ScHf3N2 (space group No. 164), neutral scandium-on-hafnium antisite defect, 36-atom supercell, referenced to the pure elements by HSE06 (remark: doubtful: it includes the strain energy of another functional's geometry) => defect formation energy -0.03 eV
PTe (space group No. 139) by LDA => wavenumber of the lowest-lying optical phonon at the Brillouin zone centre (negative if imaginary) 91.32 cm⁻¹
KCd5Cl11 (space group No. 12) by r²SCAN+rVV10 => K 3p electron count per atom (filled states) 6.0, centre of gravity of the occupied K 3p states with respect to the top of the valence band -11.75 eV, Cd 4d electron count per atom (filled states) 10, centre of gravity of the occupied Cd 4d states with respect to the top of the valence band -6.83 eV, Cl 3p electron count per atom (filled states) 5.7, centre of gravity of the occupied Cl 3p states with respect to the top of the valence band -1.62 eV
BaFe2As2 (space group I4/mmm) by r2SCAN => optical reflectivity R at 450 nm 40 %, optical reflectivity R at 550 nm 44 %, optical reflectivity R at 633 nm 46 %, optical reflectivity R at 650 nm 47 %
Au(111) (Fm-3m) deposited on Cu2SiSe3(010) (Cc) by r²SCAN+rVV10 (remark: this method failed a lab check: work of separation) => separation work 1.13 J/m²
Sr2Bi2Te5 (space group No. 164) by r²SCAN, over all directions => conduction-band effective mass 0.28 mₑ
NiPtZn2 (space group No. 59) by r2SCAN => free-carrier plasma frequency 6.41 eV, RMS Fermi velocity 7.63 ×10⁵ m/s, resistivity–mean free path product (ρλ) 9.57 ×10⁻¹⁶ Ω m², ħω_p,min 5.48 eV, largest intraband plasma frequency 6.97 eV, best-axis ρλ 7.67 ×10⁻¹⁶ Ω m²
ordered ZnSe0.875S0.125 (space group No. 216), substitutional aluminum impurity at the zinc site, at (0.13, 0.13, 0.13) on a 16e lattice site by HSE06 => (+/0) CTL above the VBM 2.44 eV, (+/0) CTL below the CBM 0.02 eV
TiVCAs (space group No. 187) by r2SCAN => wavelength of the reflectance dip 420 nm, reflectance at the dip minimum 41 %
NiPd7B4 (space group Cm) by PET-MAD-S 1.6 (machine-learned potential) => V/N 12.3 A^3/atom
monoclinic perovskite BiMnO3 (space group No. 15) by revPBE+D3 => computed band gap 0.00 eV; vs experiment: band gap 0.9 eV (monoclinic distorted perovskite, powder, soft X-ray emission and absorption)
Ir3InB (space group No. 221), 193Ir Mössbauer spectrum by r2SCAN => Ir isomer shift relative to Ir metal -1.41 mm/s
CoMn3O8 (space group R-3m) by r²SCAN+U+rVV10 => effective density of states in the valence band at 300 K 9.9e+20 per cm³, valence-band separation Ev1 − Ev2 within the VBM spin channel 0.13 eV, splitting between the highest spin-up and highest spin-down valence states 0.12 eV
NbB(001) (Cmcm) deposited on Sr2Ru3O10(100) (C2/m) by r²SCAN+rVV10 => separation work 2.99 J/m², smallest cross-interface atomic separation 1.41 Å, Φ(film) − Φ(substrate) -0.69 eV
Ta2Os (space group No. 164) by SevenNet-l3i5 (machine-learned potential) (remark: without LO-TO splitting) => highest Γ-point phonon frequency 176 cm⁻¹
Ca3MgI8 (space group No. 166) by r²SCAN+rVV10 => computed band gap 3.55 eV
Ta2Nb4Mo5W (space group No. 8) by r2SCAN => electronic DOS in a window of about ±0.4 eV centered on the Fermi energy 0.723 states/eV per atom, maximum zone-centre phonon frequency ω_max of the modelled cell 266.0 cm⁻¹, energy relative to the composition-weighted average of TaNb2Mo3 and TaNb2W3 in their P2/m forms -0.066 meV atom⁻¹
LaMgZn2Al (space group No. 119) by r2SCAN => Vzz at the La nucleus 7.26 ×10²¹ V/m², (Vxx − Vyy)/Vzz at the La site 0.00, La NQCC (absolute value) 36.1 MHz, highest ν_NQR(La) 7.75 MHz, Vzz at the Mg nucleus -0.85 ×10²¹ V/m², (Vxx − Vyy)/Vzz at the Mg site 0.00
Sc2IrSi2 (space group No. 127) by r2SCAN => enthalpy of formation -1.08 eV atom⁻¹
HgSn3SbP (space group No. 11) by SevenNet-l3i5 (machine-learned potential) => V/N 29.0 A^3/atom
YScCu2 (space group No. 38) by r2SCAN => width of the hyperbolic frequency range 0.00 eV, mean interband ε″ (800–2500 nm) 41
CaIn2Cl6 (space group No. 15) by r²SCAN+rVV10 => In NQCC (absolute value) 308 MHz, highest ν_NQR(In) 51.1 MHz
MgZn2TeO6 (space group C2/c) by HSE06 => computed minimum direct energy gap 3.83 eV, computed Eg (with SOC) 3.64 eV, computed Eg^dir (with SOC) 3.84 eV
AgZnGaS3 (space group No. 8), 300 K by r2SCAN => frequency at which the normalised accumulated lattice thermal conductivity for 100 nm crystallites reaches 50% 54 cm⁻¹, frequency at which the normalised accumulated lattice thermal conductivity for 100 nm crystallites reaches 90% 135 cm⁻¹
Zr5CSb3 (space group No. 193) by r2SCAN => maximum ρλ over the transport axes 35.9 ×10⁻¹⁶ Ω m²
Nd2AlO3N (space group I4mm), at 300 K by r2SCAN => frequency at which the normalised accumulated lattice thermal conductivity for 100 nm crystallites reaches 50% 119 cm⁻¹, frequency at which the normalised accumulated lattice thermal conductivity for 100 nm crystallites reaches 90% 461 cm⁻¹
CsNi2As2 (space group No. 12) by r2SCAN => net magnetization 0.00 μB per atom
BiInO3 (space group Pna21), neutral Bi vacancy, Bi-rich by r2SCAN => defect formation energy without geometry optimisation 8.06 eV, ΔM_net 1 Bohr magnetons
layered perovskite RbLaNb2O7 (space group No. 74) by r2SCAN => Vzz at the Rb nucleus 4.99 ×10²¹ V/m², (Vxx − Vyy)/Vzz at the Rb site 0.93, Rb NQCC (absolute value) 16.1 MHz, highest ν_NQR(Rb) 9.15 MHz, Vzz at the La nucleus -10.2 ×10²¹ V/m², (Vxx − Vyy)/Vzz at the La site 0.83
ordered In0.5Ga0.5As (space group No. 122), arsenic-on-gallium antisite defect by r²SCAN+rVV10 with HSE06 band edges (remark: further charges may be stable) => ZPL position for electron capture by a center of charge +2 0.51 eV, reorganization energy for electron capture by the q = +2 defect 0.17 eV, mean phonon energy Eph for capture of an electron by the +2 charge state 22 meV, Huang–Rhys factor S (lower bound, electron capture, q = +2) 7.8, classical NMP barrier (e⁻ capture, initial charge state +2) 0.17 eV, photoluminescence peak energy for radiative recombination of a conduction-band electron with the defect in charge state +2 0.34 eV
orthorhombic Bi2Se3, -0.75% uniaxial strain parallel to [010] by r2SCAN => lattice parameter a 12.39 Å, unit-cell edge length b 4.105 Å, c 11.65 Å, ρ_calc 7.336 g/cm^3, mean nearest-neighbor separation 2.768 Å, shortest bond length from Se to its first coordination sphere 2.715 Å; vs experiment: Bi2Se3 (Pnma): a = 11.83, b = 4.09, c = 11.62 Å (diffraction, on the paper's own axes); unstrained Bi2Se3 (R-3m): density 7.27 g/cm³ (solid at its melting point)
Ta2PtAl3 (space group No. 166) by r2SCAN => V/N 15.4 A^3/atom